Calculated properties

Crystal & Space group & System & Functional & Result & measured \\
\hline
barium zirconium borate (BaZr(BO3)2) & R$\bar{3}$c & - & r2SCAN, harmonic & ratio of the lowest phonon gap's upper edge to its lower (1 if there is no gap) by r2SCAN 1.1; zero-point energy by r2SCAN 92.3 meV per atom; vibrational entropy at 298 K by r2SCAN 189 J/(mol K) & - \\
Al$_{2}$Fe$_{4}$WTi & P4/mmm & - & r2SCAN, harmonic & ratio of the lowest phonon gap's upper edge to its lower (1 if there is no gap) by r2SCAN 1.04; zero-point energy by r2SCAN 50.9 meV per atom; vibrational entropy at 298 K by r2SCAN 168.8 J/(mol K) & - \\
Sn$_{2}$Ca & R$\bar{3}$m & - & r2SCAN+rVV10, harmonic & ratio of the lowest phonon gap's upper edge to its lower (1 if there is no gap) by r2SCAN 1.37; zero-point energy by r2SCAN 23.1 meV per atom; vibrational entropy at 298 K by r2SCAN 123.0 J/(mol K) & - \\
Ga$_{2}$Zr$_{5}$C$_{3}$ & R$\bar{3}$m & element: Ga & r2SCAN, harmonic & ratio of the lowest phonon gap's upper edge to its lower (1 if there is no gap) by r2SCAN 1.64; zero-point energy by r2SCAN 53.2 meV per atom; vibrational entropy at 298 K by r2SCAN 250 J/(mol K); mean frequency of Ga's vibrations by r2SCAN 113 cm⁻¹; mean force constant of Ga by r2SCAN 68 N/m; root-mean-square displacement of Ga along one axis at 0 K by r2SCAN 0.0534 Å & - \\
Cu$_{16}$LuLa$_{7}$O$_{32}$ & C2 & element: Lu & harmonic phonons (r2SCAN, with PBEsol+U's Born charges) & ratio of the lowest phonon gap's upper edge to its lower (1 if there is no gap) by r2SCAN 1; zero-point energy by r2SCAN 61.0 meV per atom; vibrational entropy at 298 K by r2SCAN 1148 J/(mol K); harmonic heat capacity at 298 K by r2SCAN 1109 J/(mol K); mean frequency of Lu's vibrations by r2SCAN 118 cm⁻¹; mean force constant of Lu by r2SCAN 165 N/m & - \\
Sr3WO6 & P21/c & - & r2SCAN, harmonic & ratio of the lowest phonon gap's upper edge to its lower (1 if there is no gap) by r2SCAN 1.12; zero-point energy by r2SCAN 55.9 meV per atom; vibrational entropy at 298 K by r2SCAN 245 J/(mol K) & - \\
BaGeN$_{2}$ & Pbca & - & r2SCAN, harmonic & ratio of the lowest phonon gap's upper edge to its lower (1 if there is no gap) by r2SCAN 1.24; zero-point energy by r2SCAN 60.6 meV per atom; vibrational entropy at 298 K by r2SCAN 97.2 J/(mol K) & - \\
Rh$_{4}$Ni$_{2}$Hf$_{2}$B & I4/mmm & - & r2SCAN, harmonic & ratio of the lowest phonon gap's upper edge to its lower (1 if there is no gap) by r2SCAN 1.99; zero-point energy by r2SCAN 39.4 meV per atom; vibrational entropy at 298 K by r2SCAN 271.8 J/(mol K) & - \\
AlNb$_{3}$C$_{2}$ & P6$_{3}$/mmc & element: Al & r2SCAN, harmonic & ratio of the lowest phonon gap's upper edge to its lower (1 if there is no gap) by r2SCAN 1.09; zero-point energy by r2SCAN 64.7 meV per atom; vibrational entropy at 298 K by r2SCAN 115.2 J/(mol K); mean frequency of Al's vibrations by r2SCAN 243 cm⁻¹; mean force constant of Al by r2SCAN 103 N/m; root-mean-square displacement of Al along one axis at 0 K by r2SCAN 0.0534 Å & - \\
La$_{2}$C$_{3}$N$_{6}$ & C2/c & - & r2SCAN, harmonic & ratio of the lowest phonon gap's upper edge to its lower (1 if there is no gap) by r2SCAN 1.46; zero-point energy by r2SCAN 104.4 meV per atom; vibrational entropy at 298 K by r2SCAN 210 J/(mol K) & - \\
AlSc$_{3}$B & Pm$\bar{3}$m & - & r2SCAN, harmonic & ratio of the lowest phonon gap's upper edge to its lower (1 if there is no gap) by r2SCAN 1.07; zero-point energy by r2SCAN 43.6 meV per atom; vibrational entropy at 298 K by r2SCAN 137.5 J/(mol K) & - \\
SnPd$_{4}$Sc$_{2}$Ge & P4/mmm & - & r2SCAN, harmonic & ratio of the lowest phonon gap's upper edge to its lower (1 if there is no gap) by r2SCAN 1.16; zero-point energy by r2SCAN 23.2 meV per atom; vibrational entropy at 298 K by r2SCAN 332.0 J/(mol K) & - \\
HgCs$_{2}$SiTe$_{4}$ & C2 & - & r2SCAN+rVV10, harmonic & ratio of the lowest phonon gap's upper edge to its lower (1 if there is no gap) by r2SCAN 2.2; zero-point energy by r2SCAN 19.0 meV per atom; vibrational entropy at 298 K by r2SCAN 420.0 J/(mol K) & - \\
AuLa$_{2}$LiO$_{6}$ & P2$_{1}$/c & element: Au & r2SCAN, harmonic & ratio of the lowest phonon gap's upper edge to its lower (1 if there is no gap) by r2SCAN 1.17; zero-point energy by r2SCAN 59.1 meV per atom; vibrational entropy at 298 K by r2SCAN 220 J/(mol K); mean frequency of Au's vibrations by r2SCAN 203 cm⁻¹; mean force constant of Au by r2SCAN 784 N/m & - \\
dolomite CaMg(CO3)2 & R-3 & - & r2SCAN, harmonic & ratio of the lowest phonon gap's upper edge to its lower (1 if there is no gap) by r2SCAN 1.57; zero-point energy by r2SCAN 106.3 meV per atom; vibrational entropy at 298 K by r2SCAN 154 J/(mol K) & standard entropy 155.2 J/(mol K) (298.15 K, evaluated compilation) \\
RbUO3 & Pm-3m & - & harmonic phonons (r2SCAN+rVV10, with PBEsol+U's Born charges) & ratio of the lowest phonon gap's upper edge to its lower (1 if there is no gap) by r2SCAN 1.66; zero-point energy by r2SCAN 45.7 meV per atom; vibrational entropy at 298 K by r2SCAN 136.0 J/(mol K); harmonic heat capacity at 298 K by r2SCAN 108.5 J/(mol K); frequency of the octahedra's tilt (negative if imaginary) by r2SCAN 121 cm⁻¹ & - \\